silver copper chromium fluoride (AgCuCrF6) [C2/c] / hybrid DFT (HSE06) / ion-clamped dielectric constant: 2.44 / refractive index: 1.56 / optical birefringence: 0.074 / optical reflectivity at photon energies below Eg: 0.048 / electronic polarizability: 9.52 Å³ per formula unit
lutetium bismuth oxide (LuBiO4) [I41/a] / hybrid DFT (HSE06) / ion-clamped dielectric constant: 5.10 / refractive index: 2.26 / optical birefringence: 0.094 / optical reflectivity at photon energies below Eg: 0.149 / electronic polarizability: 10.5 Å³ per formula unit
copper cadmium titanium oxide (Cu3CdTi4O12) [Im-3] / hybrid DFT (HSE06) / ion-clamped dielectric constant: 6.01 / refractive index: 2.45 / optical birefringence: 0.000 / optical reflectivity at photon energies below Eg: 0.177 / electronic polarizability: 30.1 Å³ per formula unit
Sr4PdO6 [R-3c] / DFT (r2SCAN) / ion-clamped dielectric constant: 4.55 / ionic dielectric constant: 10.0 / refractive index: 2.13 / optical birefringence: 0.048 / optical reflectivity at photon energies below Eg: 0.131 / electronic polarizability: 21.0 Å³ per formula unit
NiTeO3 [Pnma] / r²SCAN+U and HSE06 / ion-clamped dielectric constant: 5.04 / ionic dielectric constant: 10.5 / refractive index: 2.24 / optical birefringence: 0.156 / optical reflectivity at photon energies below Eg: 0.147 / electronic polarizability: 8.04 Å³ per formula unit
chromium zirconium oxide (Cr2ZrO8) [P-3m1] / hybrid DFT (HSE06) / ion-clamped dielectric constant: 4.15 / refractive index: 2.04 / optical birefringence: 0.225 / optical reflectivity at photon energies below Eg: 0.117 / electronic polarizability: 18.4 Å³ per formula unit
KLaP4O12 (potassium lanthanum tetraphosphate) [P21] / DFT (r2SCAN) / ion-clamped dielectric constant: 2.56 / ionic dielectric constant: 4.23 / refractive index: 1.60 / optical birefringence: 0.018 / optical reflectivity at photon energies below Eg: 0.053 / electronic polarizability: 20.9 Å³ per formula unit
Sn2TeSe6 [C2/m] / r²SCAN and r²SCAN+rVV10 / ion-clamped dielectric constant: 12.3 / ionic dielectric constant: 24.0 / refractive index: 3.50 / optical birefringence: 0.961 / optical reflectivity at photon energies below Eg: 0.309 / electronic polarizability: 45.8 Å³ per formula unit
Sr2LaGaO5 [Fmmm] / DFT (r2SCAN) / ion-clamped dielectric constant: 3.91 / ionic dielectric constant: 38.0 / refractive index: 1.98 / optical birefringence: 0.017 / optical reflectivity at photon energies below Eg: 0.108 / electronic polarizability: 15.5 Å³ per formula unit
InBr3 (indium(III) bromide) [C2/m] / r²SCAN and r²SCAN+rVV10 / ion-clamped dielectric constant: 3.81 / ionic dielectric constant: 3.18 / refractive index: 1.95 / optical birefringence: 0.134 / optical reflectivity at photon energies below Eg: 0.104 / electronic polarizability: 14.3 Å³ per formula unit
CaZrTeO6 [P-31c] / DFT (r2SCAN) / ion-clamped dielectric constant: 3.56 / ionic dielectric constant: 8.55 / refractive index: 1.89 / optical birefringence: 0.247 / optical reflectivity at photon energies below Eg: 0.094 / electronic polarizability: 13.5 Å³ per formula unit
Ba2La2ZnW2O12 [R-3] / hybrid DFT (HSE06) / ion-clamped dielectric constant: 4.30 / refractive index: 2.07 / optical birefringence: 0.101 / optical reflectivity at photon energies below Eg: 0.122 / electronic polarizability: 32.2 Å³ per formula unit
magnesium molybdenum oxide (MgMo2O5) [Cmcm] / hybrid DFT (HSE06) / ion-clamped dielectric constant: 4.76 / refractive index: 2.18 / optical birefringence: 0.270 / optical reflectivity at photon energies below Eg: 0.138 / electronic polarizability: 13.4 Å³ per formula unit
BN [F-43m] / DFT (r2SCAN) / ion-clamped dielectric constant: 4.45 / ionic dielectric constant: 2.48 / refractive index: 2.11 / optical birefringence: 0.000 / optical reflectivity at photon energies below Eg: 0.127 / electronic polarizability: 1.50 Å³ per formula unit; vs measured: electronic permittivity 4.5, refractive index 2.1 (300 K, infrared); BN (hexagonal layered (hBN), P63/mmc): size of the birefringence 0.9 (single crystal, at 250 nm, optically negative, imaging spectroscopic ellipsometry)
KSi (potassium silicide) [I41/acd] / hybrid DFT (HSE06) / ion-clamped dielectric constant: 6.09 / refractive index: 2.47 / optical birefringence: 0.018 / optical reflectivity at photon energies below Eg: 0.179 / electronic polarizability: 9.05 Å³ per formula unit
YbO(OH) (ytterbium oxyhydroxide) [P21/m] / r²SCAN and HSE06 / ion-clamped dielectric constant: 3.42 / ionic dielectric constant: 12.3 / refractive index: 1.85 / optical birefringence: 0.061 / optical reflectivity at photon energies below Eg: 0.089 / electronic polarizability: 4.46 Å³ per formula unit
copper zirconium tungsten sulfide (Cu6ZrWS8) [F-43m] / hybrid DFT (HSE06) / ion-clamped dielectric constant: 5.52 / refractive index: 2.35 / optical birefringence: 0.000 / optical reflectivity at photon energies below Eg: 0.162 / electronic polarizability: 47.7 Å³ per formula unit
lead magnesium fluoride (PbMgF6) [R-3] / DFT (r2SCAN) / ion-clamped dielectric constant: 2.30 / ionic dielectric constant: 3.58 / refractive index: 1.52 / optical birefringence: 0.008 / optical reflectivity at photon energies below Eg: 0.042 / electronic polarizability: 7.93 Å³ per formula unit
Sr2PtN2 [I4/mmm] / hybrid DFT (HSE06) / ion-clamped dielectric constant: 7.20 / refractive index: 2.68 / optical birefringence: 0.798 / optical reflectivity at photon energies below Eg: 0.209 / electronic polarizability: 15.3 Å³ per formula unit
strontium manganese tungsten oxide (Sr2MnWO6) [P21/c] / hybrid DFT (HSE06) / ion-clamped dielectric constant: 4.28 / refractive index: 2.07 / optical birefringence: 0.007 / optical reflectivity at photon energies below Eg: 0.121 / electronic polarizability: 16.2 Å³ per formula unit
La4SiO8 [Pnma] / DFT (r2SCAN) / ion-clamped dielectric constant: 3.91 / ionic dielectric constant: 14.0 / refractive index: 1.98 / optical birefringence: 0.048 / optical reflectivity at photon energies below Eg: 0.108 / electronic polarizability: 23.6 Å³ per formula unit
zinc beryllium selenide (ZnBeSe2) [Pna21] / DFT (r2SCAN) / ion-clamped dielectric constant: 5.97 / ionic dielectric constant: 2.58 / refractive index: 2.44 / optical birefringence: 0.037 / optical reflectivity at photon energies below Eg: 0.176 / electronic polarizability: 11.8 Å³ per formula unit
Tl2ZrS3 [P21/m] / r²SCAN and r²SCAN+rVV10 / ion-clamped dielectric constant: 8.53 / ionic dielectric constant: 18.6 / refractive index: 2.92 / optical birefringence: 0.079 / optical reflectivity at photon energies below Eg: 0.240 / electronic polarizability: 25.9 Å³ per formula unit
chalcopyrite AGSe / hybrid DFT (HSE06) / ion-clamped dielectric constant: 6.99 / refractive index: 2.64 / optical birefringence: 0.034 / optical reflectivity at photon energies below Eg: 0.204 / electronic polarizability: 15.6 Å³ per formula unit; vs measured: electronic permittivity 6.8 (298 K), refractive index 2.6 (chalcopyrite, mid-infrared), size of the birefringence 0.033 (single crystal, negative (ne < no))